Simulation summary

When Mn$_3$C in Pnma is calculated with r2SCAN, the logarithmic derivative of the magnetic moment with respect to volume is 1.22 and the bulk modulus of elasticity is 112 GPa.

When LaAg in Cmcm is calculated with r2SCAN, the logarithmic derivative of the magnetic moment with respect to volume is 0.25 and the bulk modulus of elasticity is 48.3 GPa. Measurements on LaAg (Pm-3m) find a bulk modulus of 48.9 GPa (270 K, from measured elastic constants).

We ran r2SCAN on Ti$_2$CrAu in P4/mmm and found that its logarithmic derivative of the magnetic moment with respect to volume is 6.50 and its bulk modulus of elasticity is 138 GPa.

When Bi$_3$Mn$_2$O$_7$ in P2$_1$ is calculated with r2SCAN+U, the logarithmic derivative of the magnetic moment with respect to volume is 0.07 and the bulk modulus of elasticity is 45.9 GPa.

When Ni$_8$N in Fm-3m is calculated with r2SCAN, the logarithmic derivative of the magnetic moment with respect to volume is 2.09 and the bulk modulus of elasticity is 220 GPa.

We ran r2SCAN on CrCo$_5$ in Amm2 and found that its logarithmic derivative of the magnetic moment with respect to volume is 1.54 and its bulk modulus of elasticity is 179 GPa.

We ran r2SCAN on Ni2MnGa in I4/mmm and found that its logarithmic derivative of the magnetic moment with respect to volume is 0.52 and its bulk modulus of elasticity is 165 GPa. Experiment gives Ni2MnGa (L2_1, Fm-3m) a bulk modulus of 146 GPa.

When Fe4CoAl5 in P4/mmm is calculated with r2SCAN, the logarithmic derivative of the magnetic moment with respect to volume is 1.44 and the bulk modulus of elasticity is 142 GPa.

We ran r2SCAN on MnPd4Al in Cmmm and found that its logarithmic derivative of the magnetic moment with respect to volume is 0.22 and its bulk modulus of elasticity is 161 GPa.

When CeNiSi$_2$ in Cmcm is calculated with r2SCAN, the logarithmic derivative of the magnetic moment with respect to volume is 4.25 and the bulk modulus of elasticity is 103 GPa.

We ran r2SCAN on La2TiRh4Sb3 in P-4m2 and found that its logarithmic derivative of the magnetic moment with respect to volume is 4.79 and its bulk modulus of elasticity is 122 GPa.

We ran r2SCAN on Y$_2$Co$_2$Ag in Cmmm and found that its logarithmic derivative of the magnetic moment with respect to volume is 1.09 and its bulk modulus of elasticity is 74.6 GPa.

When Ba$_5$Ca$_2$ in I4/mmm is calculated with r2SCAN, the logarithmic derivative of the magnetic moment with respect to volume is 1.63 and the bulk modulus of elasticity is 9.2 GPa.

When Zr$_2$NiRu in P4/mmm is calculated with r2SCAN, the logarithmic derivative of the magnetic moment with respect to volume is 3.39 and the bulk modulus of elasticity is 161 GPa.

When La3FeO7 in Cmcm is calculated with r2SCAN+U, the logarithmic derivative of the magnetic moment with respect to volume is 0.79 and the bulk modulus of elasticity is 109 GPa.

We ran r2SCAN on Co$_5$Ni in Amm2 and found that its logarithmic derivative of the magnetic moment with respect to volume is 0.59 and its bulk modulus of elasticity is 224 GPa.

We ran r2SCAN on CaLa$_2$Ni$_6$ in P6/mmm and found that its logarithmic derivative of the magnetic moment with respect to volume is 1.11 and its bulk modulus of elasticity is 87.2 GPa.

When Hf2FeGa in P4/mmm is calculated with r2SCAN, the logarithmic derivative of the magnetic moment with respect to volume is 1.57 and the bulk modulus of elasticity is 134 GPa.

When Sc$_4$AuAlC$_2$ in P-6m2 is calculated with r2SCAN, the logarithmic derivative of the magnetic moment with respect to volume is 4.07 and the bulk modulus of elasticity is 99.5 GPa.

We ran r2SCAN on Sc$_3$ZrO in P4/mmm and found that its logarithmic derivative of the magnetic moment with respect to volume is 1.57 and its bulk modulus of elasticity is 83.4 GPa.

We ran r2SCAN on Ti5CoSn3 in P63/mcm and found that its logarithmic derivative of the magnetic moment with respect to volume is 1.89 and its bulk modulus of elasticity is 121 GPa.

We ran r2SCAN on Fe$_5$Zn$_3$ in Cmmm and found that its logarithmic derivative of the magnetic moment with respect to volume is 0.70 and its bulk modulus of elasticity is 137 GPa.

When MnRh$_6$SiAs$_3$ in P-6m2 is calculated with r2SCAN, the logarithmic derivative of the magnetic moment with respect to volume is 0.28 and the bulk modulus of elasticity is 201 GPa.

We ran r2SCAN on Ni$_2$Pt$_9$Au in P4/mmm and found that its logarithmic derivative of the magnetic moment with respect to volume is 0.94 and its bulk modulus of elasticity is 245 GPa.